RbNa2AgO2 (space group No. 58) | DFT-r2SCAN | average volume per atom 18.9 Å³ per atom
WMoSn (space group I4/mmm), at 3 GPa | OFR2 | average volume per atom 18.2 Å³ per atom
Hf3Fe4P4 (space group No. 71) | DFT-r2SCAN | average volume per atom 13.8 Å³ per atom
KAuS (space group Pnma) | PET-MAD-S 1.6 (machine-learned potential) | average volume per atom 31.3 Å³ per atom [measured: KAuS (Cmcm): volume = 26.89 Å³/atom (diffraction)]
Na2AlGaTe4 (space group Pc) | PET-OMat-S (machine-learned potential) | average volume per atom 35.1 Å³ per atom
IrCoAl2 (space group P4/mmm) | DFT-r2SCAN | average volume per atom 12.4 Å³ per atom
CrAsF (space group No. 7) | r2SCAN+rVV10 | average volume per atom 16.6 Å³ per atom
Al5NAs3Sb (space group No. 8) | DFT-r2SCAN | average volume per atom 20.8 Å³ per atom